Calculated properties

formula	space group	case	theory	volume [Å³/atom]	measured
Cs2CaLu4Te8	Pmma	-	r2SCAN+rVV10	35.2	-
Pd2CuSn	P4/mmm	at 2 GPa	SevenNet-l3i5 (machine-learned potential)	15.6	-
Fe2P2O7	C2/m	-	r2SCAN+U	18.1	Fe2P2O7 (P21/c): volume 10.37 Å³/atom (296 K, diffraction)
RbCsKCu3P2	R-3m	2 + 2 superlattice	PET-OMat-S+D3(BJ) (machine-learned potential)	25.0	-
MgY3C	Pm-3m	-	r²SCAN	24.9	-
ZnScZr2	P4mm	-	MACE-MPA-0 (machine-learned potential)	21.1	-
RhBi2	P21/c	-	GGA-PBEsol	24.2	volume 24.14 Å³/atom (diffraction)
Zr2TiAu	P42/mmc	-	r²SCAN	19.6	-
TlLaSiSe4	P21/m	-	r2SCAN+rVV10	28.2	-
Na2RuCl6	R-3	-	rVV10	23.2	-
Na2PdC4	C2/m	-	HSEsol	15.2	-
MgScIrPt	F-43m	-	LDA	15.3	-
KBaHgSb	P4/nmm	-	r²SCAN	36.7	-
InB4P2As3	Imm2	-	r²SCAN	15.0	-
TiRu2O6	P-421m	-	r²SCAN	10.5	-
Rb3KTl2I6	C2/m	-	r2SCAN+rVV10	45.5	-